Calculated properties

Formula & Symmetry & System & Functional & Result & experiment \\
\hline
Ti$_{3}$SnH & Pm$\bar{3}$m & - & r²SCAN & imaginary part of the interband dielectric function at 3 eV 9.2; imaginary part of the interband dielectric function at 5 eV 8.1 & - \\
calcium thioaluminate & Fddd & at a temperature of 300 K & r²SCAN & cubic anharmonic force as a percentage of the harmonic force at classical thermal displacements 16; four-phonon scattering as a percentage of all scattering of heat-carrying phonons 7; percentage of lattice thermal conductivity from wave-like tunnelling 22 & - \\
Ba$_{4}$Sr$_{3}$Ca$_{2}$ & C2/m & - & PET-OMAD-S (machine-learned potential) & atomic volume 51.1 Å³/atom & - \\
MgAtBr & C2/m & - & r2SCAN shifted to the HSE06 gap + SOC & refractive index at 589 nm in a direction 17° from the a axis 2.13; refractive index at 589 nm at 39° to the c axis 2.17; n (E ∥ b, λ = 589 nm) 2.21 & - \\
silver tetrachloroaurate & C2/c & - & r2SCAN and r2SCAN+rVV10 & static ε$_{r}$ 6.7 & - \\
ordered Sn$_{0.5}$Ge$_{0.5}$O$_{2}$ & Cmmm & electrons & HSE06 + SOC & peak relaxation-time-normalized power factor at 300 K 2.0 ×10¹⁰ W/(m K² s); peak relaxation-time-normalized power factor at 600 K 5.7 ×10¹⁰ W/(m K² s); peak relaxation-time-normalized power factor at 900 K 10 ×10¹⁰ W/(m K² s) & - \\
gold trichloride & P2$_{1}$/c & - & r2SCAN+D3(BJ) & cell parameter a 6.473 Å; b 10.94 Å; lattice constant c 6.365 Å; calculated density 4.856 g/cm^3; mean nearest-neighbour distance 2.283 Å; β (conventional cell) 113.0 degrees & a = 6.57, b = 11.04, c = 6.44 Å (X-ray cell quoted from Acta Cryst. 11, on the paper's own axes), density 4.7 g/cm³ \\
BaCdSbF & P4/nmm & - & HSE06 & theoretical bandgap 0.87 eV & - \\
W on 3C-SiC(110) & - & - & r²SCAN & specific interface energy γ$_{i}$ 2.74 J/m² & - \\
FeNi$_{7}$ & Fm$\bar{3}$m & (111)-oriented surface & r²SCAN & specific surface energy 2.17 J/m² & - \\
AuLi4 & I4/mmm & - & r²SCAN & minimum optical phonon frequency ω$_{min}$ at the Γ point (imaginary modes negative) 141.9 cm^-1 & - \\
Hf$_{4}$Au$_{4}$InGa$_{3}$ & P$\bar{4}$3m & under 3 GPa pressure & r²SCAN & minimum optical phonon frequency ω$_{min}$ at the Γ point (imaginary modes negative) 84.25 cm^-1 & - \\